C₁₇H₂₃Cl₂N₃O₂Zn (space group P1) / r2SCAN+rVV10 / volume: 9.4 Å³/atom; vs lab value: volume = 10.04 Å³/atom (150 K, diffraction)
TaInMg₂N₄ (space group I-42m) / r2SCAN / distance to the next valence band: 0.21 eV
Sr2RuGa (space group R3m), at 3 GPa / r2SCAN / lowest optical phonon at the zone centre (negative if imaginary): 78.28 cm⁻¹
Ba3Pd7B2 (space group R-3m) / r2SCAN / absorption of a small sphere in water (400 to 700 nm): 15 μm²/μm³ / absorption of a small sphere in water (700 to 1350 nm): 7.5 μm²/μm³
La4PtAl (space group P21/m) / r2SCAN / plasma frequency: 2.54 eV / rms Fermi velocity: 2.67 ×10⁵ m/s / resistivity times mean free path: 22.0 ×10⁻¹⁶ Ω m² / lowest plasma frequency: 2.37 eV / highest plasma frequency: 2.76 eV / resistivity times mean free path along best axis: 19.5 ×10⁻¹⁶ Ω m²
Ga₄InCuTe₈ (space group P-42m) / HSE06 / theoretical band gap: 1.03 eV
MnC₆O₆N₂H₆S₂F₆ (space group P-1) / r2SCAN + SOC / magnetic anisotropy constant: 0.014 MJ/m³ / magnetic anisotropy energy: 0.030 meV per magnetic atom / spin magnetisation: 0.17 T
AuLa₂Ge₃ (space group C2/m) / r2SCAN / elastic constant (C46): 15.9 GPa
Na₂C₃O₂ (space group C2/c) / r2SCAN / rms displacement at 298 K (Na, a): 0.154 Å / rms displacement at 298 K (Na, b): 0.127 Å / rms displacement at 298 K (Na, c): 0.144 Å / rms displacement at 298 K (C, a): 0.144 Å / rms displacement at 298 K (C, b): 0.102 Å / rms displacement at 298 K (C, c): 0.136 Å
ZnPt₃Ca₂Ge₄ (space group P-4m2) / r2SCAN / width of hyperbolic range: 0.00 eV / mean interband ε2 from 800 to 2500 nm: 30
Cd4SnGeO8 (space group C2/m), +1% biaxial strain in the (010) plane / r2SCAN / theoretical smallest direct gap: 0.843 eV
Ca2Pd9Sb4 (space group P-3m1), neutral Ca vacancy, 45-atom cell / optB88-vdW / density of states within about 0.4 eV of the Fermi level: 0.492 states/eV per atom
PdTa (space group P4/nmm), +1.6% axial strain along [100] at fixed cross-section / r2SCAN / lowest optical phonon at the zone centre (negative if imaginary): 128.6 cm⁻¹
LaAsO₃ (space group P2₁/c), T/K = 300 / r2SCAN / frequency below which heat is carried (50%): 48 cm-1 / frequency below which heat is carried (90%): 148 cm-1
LiNaO (space group P4/nmm) / r2SCAN + SOC / valence spin splitting: 0.00 meV / valence spin splitting coefficient α: 0.00 eV Å / conduction spin splitting: 0.00 meV / conduction spin splitting coefficient α: 0.00 eV Å
Fe3Mn2Pt4Cu3 (space group P2/m) / r2SCAN / density of states within about 0.4 eV of the Fermi level: 0.606 states/eV per atom / spin polarisation near the Fermi level: -18.57 % / largest spin moment on one atom: 3.783 μB
cubic CdSe(110)/tetragonal CdSnAs₂(110) interface / r2SCAN+rVV10 with HSE06 band edges (remark: not checked against measurements) / valence offset (film less substrate): -0.85 eV / conduction offset (film less substrate): 0.35 eV
CaInVF6 (space group P312) / r2SCAN+U / bulk modulus: 33 GPa
CaF2 (space group Fm-3m), O on F's site next to interstitial F / r2SCAN (remark: O_F–F_i(+1) has rearranged away from the named sites) / transition level above valence band (+1/0): 1.03 eV
InYBa₃S₆ (space group R-3c) / r2SCAN+rVV10 / volume: 26.5 Å³/atom
ZnS (space group R3m), on the lattice of ZnSe / PBEsol / lowest optical phonon at the zone centre (negative if imaginary): 68.63 cm⁻¹ / mean electronic relative permittivity: 6.223 / long-wavelength refractive index (mean over directions): 2.494 / birefringence (extraordinary less ordinary index): 0.014; vs lab value: unstrained ZnS (phase not stated): refractive index = 2.3 (at 1000 nm); unstrained ZnS (wurtzite, P63mc): size of the birefringence = 0.004 (single crystal, at 1400 nm); unstrained ZnS (zincblende, F-43m): electronic permittivity = 5.35
W₂MoTa (space group Fm-3m) / r2SCAN / energy of formation: -0.07 eV/atom
BaMn2Fe4O11 (space group Cc) / r2SCAN+U / elastic constant (C46): -1.9 GPa
La₃SbS₆ (space group Cmc2₁), vacancy on the sulfur sublattice, at (0.16, 0.24, 0.78) on the 8b Wyckoff position / r2SCAN+rVV10 with HSE06 band edges (remark: further charges may be stable) / relaxation energy (electron capture at charge +2): 0.66 eV / mean phonon energy (electron capture at charge +2): 20 meV / classical barrier to nonradiative capture (electron capture at charge +2): 0.09 eV / emission width at 300 K (electron capture at charge +2): 0.45 eV
monoclinic ZrO₂, complex of a gallium dopant on a zirconium site and a strontium dopant on a zirconium site / HSE06 (remark: the host may rearrange around Ga_Zr–Sr_Zr(0); shallow levels aren't counted) / highest stable charge: 0 e
SnAl₂MgO₆ (space group R3), +0.5% (0001) biaxial strain / HSE06 / theoretical band gap: 5.08 eV
Cu₂Na₂TeO₆ (space group C2/m) / r2SCAN+U / energy above hull: 0.0 meV/atom / density: 4.90 g/cm³ / formation energy with spin-orbit coupling: -1.361 eV/atom
Rh₄U₃P₄ (space group Immm) / r2SCAN / energy of formation: -1.08 eV/atom
ZrHf₇C₂N₂ (space group C2) / PBEsol / density of states within about 0.4 eV of the Fermi level: 0.477 states/eV per atom / energy of mixing from Zr4CN and Hf4CN in the I-4m2 structure: -2.957 meV/atom
ScOCl (space group Pmmn), antisite oxygen on the chlorine sublattice, under the most favorable growth conditions for the defect / r2SCAN+rVV10 with HSE06 band edges / formation energy with Fermi level in mid gap: 1.22 eV
BiRhTi (space group F-43m) / r2SCAN + SOC (remark: The undoped crystal's own electrons and holes change the coefficient by 10 μV/K or more up to 10¹⁹ per cm³ at 900 K, and the second set's often at heavier doping and lower temperature too. Those values hang on the gap, and on giving electrons and holes the same relaxation time) / undoped carriers of each sign (600 K): 9.1e+16 per cm³ / undoped carriers of each sign (900 K): 3.5e+18 per cm³
AuMnSb₂ (space group Pm) / r2SCAN / states at Fermi level with spin-orbit coupling: 0.42 per eV per atom